First-principles data

Task: estimate the r2SCAN result for HgMo2PbS4 (P3m1).
Answer: formation energy -0.68 eV/atom

Task: estimate the r2SCAN result for Au3Ca4La3 (P6_3mc).
Answer: formation energy -0.54 eV/atom

Q: What does r2SCAN give for N3OsSr3 (P6_3/m)?
A: The formation energy is -0.74 eV/atom.

Task: estimate the r2SCAN result for LaBiAs (P4/nmm).
Answer: formation energy -0.98 eV/atom

Q: What does r²SCAN+D4 give for Cl8H4N2S6 (C2)?
A: The formation energy is -0.19 eV/atom.

Task: estimate the r2SCAN result for CsNa3O4Si (P-1).
Answer: formation energy -2.21 eV/atom

Q: What does r²SCAN+rVV10 give for potassium hexafluorogallate (K3GaF6) (Fm-3m)?
A: The formation energy is -3.08 eV/atom.

Task: estimate the r2SCAN result for Ga2AlP3 (P3m1).
Answer: formation energy -0.59 eV/atom

Q: What does r²SCAN+rVV10 give for BrCl8Cs3Ge3 (Cm)?
A: The formation energy is -1.56 eV/atom.

Task: estimate the r²SCAN+rVV10 result for SrMgH2F2 (Cmc21).
Answer: formation energy -2.27 eV/atom

Task: estimate the r2SCAN result for perovskite O3ScV.
Answer: formation energy -3.21 eV/atom

Task: estimate the PBE result for NaMnSi2O6 (C2/c).
Answer: formation energy -2.35 eV/atom

Task: estimate the r²SCAN+rVV10 result for ordered CsI0.8Br0.2 (I4/m).
Answer: formation energy -1.81 eV/atom

Q: What does r2SCAN give for Bi3Sb (Pmc2_1)?
A: The formation energy is 0.01 eV/atom.

Q: What does HSE06 give for Mg2ZnO3 (P-3m1)?
A: The formation energy is -2.34 eV/atom.

Task: estimate the HSEsol result for AgBr6Cs2Cu (Cmmm).
Answer: formation energy -1.01 eV/atom

Q: What does PBEsol give for Li2InPb (P4/mmm)?
A: The formation energy is -0.29 eV/atom.

Q: What does r²SCAN+rVV10 give for IrPSr (P-6m2)?
A: The formation energy is -0.95 eV/atom.

Q: What does r2SCAN give for huntite-type YAB?
A: The formation energy is -3.08 eV/atom.

Task: estimate the r2SCAN result for lithium iron(III) oxide (LiFeO2) (Pnnm).
Answer: formation energy -1.84 eV/atom
As measured, LiFeO2 (alloy, Fm-3m) has a formation enthalpy of -1.945 eV/atom (solution calorimetry).

Task: estimate the r²SCAN+rVV10 result for BrCu2GaS2 (I-4m2).
Answer: formation energy -0.58 eV/atom

Q: What does PBE give for LiTi2Al (Fm-3m)?
A: The formation energy is -0.05 eV/atom.

Q: What does PBEsol give for KMoO6V (Cc)?
A: The formation energy is -2.20 eV/atom.

Task: estimate the r2SCAN result for C4NbTi3 (Pm-3m) (remark: doubtful: it includes the strain energy of another functional's geometry).
Answer: formation energy -0.98 eV/atom

Q: What does r2SCAN give for mercury selenide (HgSe) (I4/m)?
A: The formation energy is -0.20 eV/atom.
In the lab, HgSe (α, F-43m) shows a formation enthalpy of -60 kJ/mol (298.15 K, third-law evaluation, gas flow vapour pressure).

Task: estimate the r²SCAN+U+rVV10 result for Cl4ScV (P2/c).
Answer: formation energy -1.76 eV/atom

Q: What does r2SCAN give for Ac2Hg2InGa5 (P-4m2)?
A: The formation energy is -0.51 eV/atom.

Q: What does r²SCAN+U give for AlFeO6Zn3 (R3m)?
A: The formation energy is -1.98 eV/atom.

Q: What does r²SCAN+rVV10 give for Br2CeFr2I4 (C2/m)?
A: The formation energy is -1.69 eV/atom.

Task: estimate the r²SCAN+U result for spinel-like lithium cobalt oxide.
Answer: formation energy -1.70 eV/atom
Experiment gives LiCoO2 (R-3m) a formation enthalpy of -678.1 kJ/mol (powder, 298 K, high-temperature oxide melt drop solution calorimetry).

Task: estimate the r2SCAN result for CHfTa (P3m1).
Answer: formation energy -0.71 eV/atom

Q: What does r2SCAN give for Ge3Ra5 (I4/mcm)?
A: The formation energy is -0.47 eV/atom.